Simulation summary

Crystal  Space group  System  observed  Functional  Remark  Result
Th2Ge2Te  I4/mmm, #139  (001) face  -  r2SCAN+rVV10  -  γ_surf 0.5 J m⁻²
NaTl2CoCl6  Fm-3m, #225  non-spin-polarized  -  r2SCAN+rVV10  -  ρ 4.95 g/cm3; cohesive energy E_c 3.16 eV/atom
cubic BaF2  Fm-3m  -  -  GGA-PBEsol  -  effective mass of electrons 0.49 mₑ
LaPd2Ge2  I4/mmm, #139  -  band gap 0 eV (a metal, no gap)  r2SCAN+SOC  -  computed bandgap energy 0.0 eV
IrRhPt2  P3m1, #156  -  -  GGA-PBEsol  -  B_0 308 GPa
LiSnBO3  P-1, #2  -  -  HSE  -  computed minimum direct energy gap 3.99 eV
La3BiO4Cl4  P4mm, #99  -  -  r2SCAN+D3  -  ΔE_f -3.0 eV/atom
Rb2Zn3SiP4  C222, #21  -  -  HSE  -  computed bandgap energy 1.4 eV
CsLu3O5  Pnma, #62  -  -  r2SCANh  -  volume 17 Å^3/atom
GaAs with 35% AlAs, doped with 10^16.4 cm⁻³ Zn, grown at 675 °C with anion share 1 and 10^−1 bar of hydrogen, annealed at 400 °C  -  -  -  Ours   (r2SCAN)  in holes, at the solubility limit  log10 of the doping limit in cm⁻³ 19.70
Sr2Si  Pnma, #62  -  -  GGA-PBEsol  without LO-TO splitting  highest-frequency Γ mode without LO–TO splitting 231 1/cm
In2AlSb3  I-4m2, #119  at the lattice parameters of Ga2AlSb3  -  GGA-PBEsol  -  harmonic average of the effective mass of holes over crystal directions 0.123 mₑ
ZrNi2S  P6_3/mmc, #194  -  -  GGA-PBE  -  ρ 7.18 g/cm3; energy above the lowest-energy combination of other phases 334 meV atom⁻¹; cohesive energy E_c 5.21 eV/atom; density of states at the Fermi energy 0.08 per eV per atom
CaSnF5  P-1, #2  -  -  r2SCAN+rVV10  -  magnetic moment 0.0 μB per atom
LiZnPS4  I-4  -  -  GGA-PBEsol  -  ΔE_f -0.7 eV/atom
Tl2WO4  P-3m1, #164  -  -  a learned potential, harmonic, on a structure that the potential relaxed and DFT didn't  -  MLIP-predicted lowest ω_opt(Γ) (< 0 if imaginary) -41 1/cm; highest Γ-point phonon frequency without LO-TO splitting (machine-learning potential) 939 1/cm; lowest cell-doubling zone-boundary phonon frequency (MLIP, imaginary modes shown as negative) -38 1/cm; highest phonon frequency from a machine-learned interatomic potential 942 1/cm
K3SbS4  I-43m, #217  -  -  r²SCAN  -  harmonic average of the effective mass of holes over crystal directions 1.570 mₑ
CdCl2-type CdBr2  -  -  -  LDA  -  effective mass of electrons 0.23 mₑ
HgSO4  Pmn21  -  -  at 0 K, r2SCAN  -  maximum clamped Pockels coefficient r^S 5.88 pm/V; constant-strain EO figure of merit n³r in the most favorable direction 45.1 pm/V; largest clamped electro-optic figure of merit n³r/ε with ε along the field 3.93 pm/V
MnTcO3  C2/c, #15  -  -  r2SCAN+U  -  magnetic moment 0.0 μB per atom
GeSi3  R3, #146  Bi at the Ge position (site 2 of 3), 1 in every 6 substituted  -  GGA-PBE  doubtful: it includes the strain energy of another functional's geometry  energy of substitution 1.5 eV
K4Ag2Te  R-3m, #166  -  -  HSE  -  magnetic moment 0.0 μB per atom
CuSi4P3  Amm2  -  -  r²SCAN  -  ρ 3.03 g/cm3; cohesive energy E_c 4.28 eV/atom; density of states at the Fermi energy 0.053 per eV per atom
TiS3  P2_1/m, #11  -  band gap 1.3 eV  r²SCAN  -  computed bandgap energy 0.5 eV
KAg2VS4  Ama2, #40  -  -  r2SCAN+rVV10  -  ρ 3.64 g/cm3; energy above the lowest-energy combination of other phases 28 meV atom⁻¹; cohesive energy E_c 3.82 eV/atom
KCu3Te2  C2/m  -  -  r2SCAN, of the electrons alone, at long wavelengths  -  refractive index anisotropy (Δn) 0.583
Tl2CdF4  C2/m, #12  -  -  r²SCAN  -  ΔE_f -2.1 eV/atom
Rb2LiFeF6  P-3m1, #164  -  -  GGA-PBE  -  softest optical mode frequency at q = 0 (negative if unstable) 17.52 1/cm
BaP2N4  F-43m, #216  -  -  r²SCAN  -  B_0 194 GPa
Gd6CoCuCd  Immm, #71  -  -  r²SCAN  -  magnetic moment 5.1 μB per atom
TlSmSe2  R-3m, #166  -  -  r²SCAN  -  r2SCAN electronic dielectric constant 7.47
TlAgTe  Pnma, #62  -  formation enthalpy -63.59 kJ/mol (298 K, EMF)  GGA-PBEsol  -  ΔE_f -0.2 eV/atom